Computed values

compound; symmetry; method; spin magnetization [T]; experiment
monoclinic CuCoMnSe3; P21/m, #11; r2SCAN + spin-orbit coupling; 0.13; -
L10 FeNi; P4/mmm; r2SCAN + spin-orbit coupling; 1.84; FeNi (Fm-3m): saturation magnetisation = 1.6 T (nominal composition, typical value)
tetragonal Y2Co3P4; P-4m2, #115; r2SCAN + spin-orbit coupling; 0.06; -
tetragonal LaCo2As2; I4/mmm, #139; r2SCAN + spin-orbit coupling; 0.26; net moment = 0.176 μB/atom (with 1.98 Co atoms per formula unit, at 10 K, from the magnetisation in a field, on a polycrystal)
monoclinic MnCrF5; C2/c, #15; r2SCAN + spin-orbit coupling; 1.03; -
rhombohedral Ca2LaNi3Pt6; R-3m, #166; r2SCAN + spin-orbit coupling; 0.09; -
Y2VIr4Si3; P-4m2; r2SCAN + spin-orbit coupling; 0.09; -
monoclinic Ni5Cu6; C2/m, #12; r2SCAN + spin-orbit coupling; 0.19; -
tetragonal FePdAu; I4mm, #107; r2SCAN + spin-orbit coupling; 0.93; -
hexagonal Co5Si3; P63/mcm, #193; r2SCAN + spin-orbit coupling; 0.64; -
monoclinic CrHfTe4; P2/m, #10; r2SCAN + spin-orbit coupling; 0.18; -
tetragonal Ag2MnAlSe4; I-4, #82; r2SCAN + spin-orbit coupling; 0.24; -
Co6GeB2; Immm; r2SCAN + spin-orbit coupling; 0.98; -
Ni3Pd2Cu; C2/m; r2SCAN + spin-orbit coupling; 0.44; -
NbMnRuIr; F-43m; r2SCAN + spin-orbit coupling; 0.95; -
NiPt6Sb; Fmmm; r2SCAN + spin-orbit coupling; 0.12; -
orthorhombic Ti3Mn2Al3; Immm, #71; r2SCAN + spin-orbit coupling; 0.10; -
VFeNiRh; Pmmm; r2SCAN + spin-orbit coupling; 0.42; -
Co3Al2Si; P4/mmm; r2SCAN + spin-orbit coupling; 0.25; -
tetragonal NiPd9Zn2; P4/mmm, #123; r2SCAN + spin-orbit coupling; 0.14; -
FeCo6; R-3m; r2SCAN + spin-orbit coupling; 2.15; -
VFe14Ir; Cmmm; r2SCAN + spin-orbit coupling; 2.13; -
orthorhombic TiFeNiIr; Pmmm, #47; r2SCAN + spin-orbit coupling; 0.61; -
tetragonal CrAgAu6; P4/mmm, #123; r2SCAN + spin-orbit coupling; 0.38; -
tetragonal Ti5Mn4Ag; P4/mmm, #123; r2SCAN + spin-orbit coupling; 0.17; -
tetragonal Co12Ge4C; P4/mmm, #123; r2SCAN + spin-orbit coupling; 0.88; -
W2MnRh9; P4/mmm; r2SCAN + spin-orbit coupling; 0.27; -
trigonal CoGa2Se4; P-3m1, #164; r2SCAN + spin-orbit coupling; 0.08; -
cubic Mo3FePtN; P213, #198; r2SCAN + spin-orbit coupling; 0.40; -
cubic Pd6PtAg; Fm-3m, #225; r2SCAN + spin-orbit coupling; 0.26; -
orthorhombic Fe2Co3Pt3; Pmmm, #47; r2SCAN + spin-orbit coupling; 1.47; -
Hf3VZn8; R3m; r2SCAN + spin-orbit coupling; 0.08; -